| crystal | space group | system | theory | remark | result | experimental value |
|---|---|---|---|---|---|---|
| Ba2Bi2O5 | P21/c | at 300 K | DFT-r2SCAN | - | median mean free path of heat carriers 5.3 nm; median speed of heat-carrying phonons 1.8 km s⁻¹; median heat-carrier lifetime 3.5 ps | - |
| hexagonal ZnSc4N2S | P-6m2, No. 187 | - | DFT-r2SCAN | - | mean atoms-in-molecules (AIM) charge on Zn -1.32 e; mean atoms-in-molecules (AIM) charge on Sc 1.67 e; mean atoms-in-molecules (AIM) charge on N -1.98 e; mean atoms-in-molecules (AIM) charge on S -1.40 e | - |
| kukharenkoite-(La) (Ba2La(CO3)3F) | - | holes | HSE06+SOC | - | (S²σ/τ)_max at T = 300 K 4.5 ×10¹⁰ W/(m K² s); (S²σ/τ)_max at T = 600 K 8.2 ×10¹⁰ W/(m K² s); (S²σ/τ)_max at T = 900 K 11 ×10¹⁰ W/(m K² s) | - |
| orthorhombic Zr11Co4Ga9 | Cmmm, No. 65 | - | DFT-r2SCAN | - | formation energy -0.54 eV per atom | - |
| tetragonal MgTiCuIn | P4mm, No. 99 | - | DFT-r2SCAN | - | shear elastic modulus 45.4 GPa; Young's modulus of elasticity 115 GPa; transverse contraction ratio 0.27; density 5.90 g cm⁻³; bulk modulus of elasticity 81.6 GPa; universal anisotropy 0.43 | - |
| monoclinic Sc6CP2 | P21/c, No. 14 | (100) facet | DFT-r2SCAN | - | surface energy γ 1.23 J m⁻² | - |
| ZrCu | Cm | (001) surface, ending in Zr over Zr and 2 Cu | DFT-r2SCAN | - | work function Φ 3.49 eV | - |
| tetragonal La2Ir4GaAs3 | P-4m2, No. 115 | - | DFT-r2SCAN | - | Vzz at the La nucleus -4.09 ×10²¹ V/m²; EFG asymmetry parameter η at the La site 0.63; magnitude of the La quadrupole coupling constant 20.4 MHz; position of the highest-frequency peak in the lanthanum NQR spectrum 4.18 MHz; Vzz at the Ga nucleus -5.59 ×10²¹ V/m²; EFG asymmetry parameter η at the Ga site 0.00 | - |
| L12 Ni3Pd | - | - | DFT-r2SCAN | - | calculated band-gap energy 0.00 eV | - |
| trigonal Zr3TaGa2 | P-3m1, No. 164 | - | PET-OMat-S (machine-learned potential) | without LO-TO splitting | highest optical phonon frequency at Γ 221 cm⁻¹ | - |
| monoclinic NiRh6Zn | C2/m, No. 12 | - | DFT-r2SCAN | - | magnitude of the Zn quadrupole coupling constant 0.534 MHz; position of the highest-frequency peak in the zinc NQR spectrum 0.143 MHz | - |
| LiInMo3O8 | P3m1 | - | r2SCAN+U | - | maximum thickness-shear electromechanical coupling coefficient k² 2.5 %; maximum e31,f of a clamped film 0.53 C/m2; maximum energy harvesting figure of merit 2.3 GPa | - |
| orthorhombic Y3AlO6 | Cmc21, No. 36 | negative charge carriers (e⁻) | r2SCAN+SOC | - | Seebeck coefficient at 600 K and a carrier concentration of 1e+18 cm⁻³ -686 μV/K; Seebeck coefficient at 600 K and a carrier concentration of 1e+19 cm⁻³ -489 μV/K; Seebeck coefficient at 600 K and a carrier concentration of 1e+20 cm⁻³ -301 μV/K; Seebeck coefficient at 600 K and a carrier concentration of 1e+21 cm⁻³ -140 μV/K | - |
| orthorhombic MnAl2TeO8 | Cmmm, No. 65 | - | r2SCAN+U | - | average volume of manganese atoms by Bader partitioning 6.6 Å^3; average volume of aluminum atoms by Bader partitioning 3.2 Å^3; average volume of tellurium atoms by Bader partitioning 8.2 Å^3; average volume of oxygen atoms by Bader partitioning 11.8 Å^3 | - |
| C15 NbCo2 | - | - | DFT-r2SCAN | - | d ln M/d ln V 1.22; bulk modulus of elasticity 211 GPa | - |
| hexagonal NaAuTe | P63mc, No. 186 | - | DFT-PBEsol | without LO-TO splitting | highest optical phonon frequency at Γ 146 cm⁻¹ | - |
| tetragonal Ag2GaAlSe4 | I-4, No. 82 | silver vacancy defect, site 2c at 0 0.5 0.25, in the growth that favours it most | r2SCAN+rVV10 with HSE06 band edges | - | formation energy E_f of the defect with charge 0 for a Fermi level at the top of the valence band 0.81 eV; formation energy E_f of the defect with charge -1 for a Fermi level at the top of the valence band 0.89 eV | - |
| orthorhombic Mn4CuZnN2 | Amm2, No. 38 | - | DFT-r2SCAN | - | stiffness coefficient c11 231 GPa; stiffness coefficient c12 54.3 GPa; stiffness coefficient c13 50.3 GPa; stiffness coefficient c22 226 GPa; stiffness coefficient c23 57.1 GPa; stiffness coefficient c33 226 GPa | - |
| monoclinic Ca3MgC6 | Pm, No. 6 | - | DFT-HSE06 | - | V/N 15.8 Å^3/atom | - |
| orthorhombic BeSnAsP | I212121, No. 24 | - | DFT-r2SCAN | - | Vzz at the As nucleus -20.1 ×10²¹ V/m²; EFG asymmetry parameter η at the As site 0.43; magnitude of the As quadrupole coupling constant 151 MHz; position of the highest-frequency peak in the arsenic NQR spectrum 78.0 MHz; Vzz at the P nucleus -8.06 ×10²¹ V/m²; EFG asymmetry parameter η at the P site 0.49 | - |
| trigonal Mn2Os7 | P-3m1, No. 164 | - | DFT-r2SCAN | - | calculated band-gap energy 0.00 eV | - |
| tetragonal CdTe | P42/mnm, No. 136 | - | DFT-PBEsol | - | V/N 36.1 Å^3/atom | CdTe (F-43m): volume = 34.01 Å³/atom (diffraction) |
| tetragonal BaMn2AsP | I4mm, No. 107 | - | r2SCAN shifted to the HSE06 gap | - | zero-frequency electronic refractive index 3.31; high-frequency dielectric constant 10.9; refractive index n (λ = 589 nm) 3.75; optical birefringence (λ → ∞) 0.110; birefringence at 589 nm 0.342; direct absorption edge (α = 1 μm⁻¹) 1.21 eV | - |
| trigonal La4Rh2Br3 | P-3m1, No. 164 | - | optB86b-vdW | - | sliding barrier ΔE_slide 1.14 meV/Å^2; interlayer sliding barrier (at the harder gap if there are two) 1.14 meV/Å^2 | - |
| tetragonal Ta4Sb | I4/m, No. 87 | - | DFT-r2SCAN | - | number of electrons in occupied 5d states per Ta atom 4.1; band center ε_5d − EF of occupied Ta states -2.10 eV; number of electrons in occupied 5s states per Sb atom 1.4; band center ε_5s − EF of occupied Sb states -10.83 eV; number of electrons in occupied 5p states per Sb atom 3.4; band center ε_5p − EF of occupied Sb states -4.51 eV | - |
| orthorhombic BaBiO2I | Cmcm, No. 63 | at 600 K | DFT-r2SCAN | - | κL,a 1.4 W m-1 K-1; κ_lat (b axis) 0.48 W m-1 K-1; c-axis phonon thermal conductivity kph 2.3 W m-1 K-1 | - |
| Sc11Ga20OsO48 | P1 | - | DFT-r2SCAN | - | density 5.53 g cm⁻³; decomposition energy (negative if stable) 84 meV atom⁻¹; cohesive energy 5.65 eV per atom | - |
| orthorhombic Zr7TiC2N2 | Imm2, No. 44 | - | DFT-r2SCAN | - | average distance between Ti and its 3 nearest neighbours 2.150 Å | - |
| orthorhombic BaTm2CuO5 | Pnma, No. 62 | - | DFT-r2SCAN | - | shear elastic modulus 77.9 GPa; Young's modulus of elasticity 198 GPa; transverse contraction ratio 0.27; density 8.69 g cm⁻³; bulk modulus of elasticity 141 GPa; universal anisotropy 0.41 | - |
| cubic PbTi2SnO6 | Fm-3m, No. 225 | at 4 GPa | DFT-HSE06 | - | calculated band-gap energy 2.21 eV | - |
| Rh(001) bonded to tetragonal zirconia-type ZrO2(101) | - | - | r2SCAN+rVV10 | this method failed a lab check: a work of adhesion's change between two substrates | work of separation 1.65 J m⁻²; Wad (capped at 2γ_metal) 1.65 J m⁻²; Young contact angle θY 118 deg | - |
| tetragonal La2TcPt3Si4 | P-4m2, No. 115 | - | DFT-r2SCAN | - | L* 76; CIELAB a* 4; yellowness (b*) 4; C* 5 | - |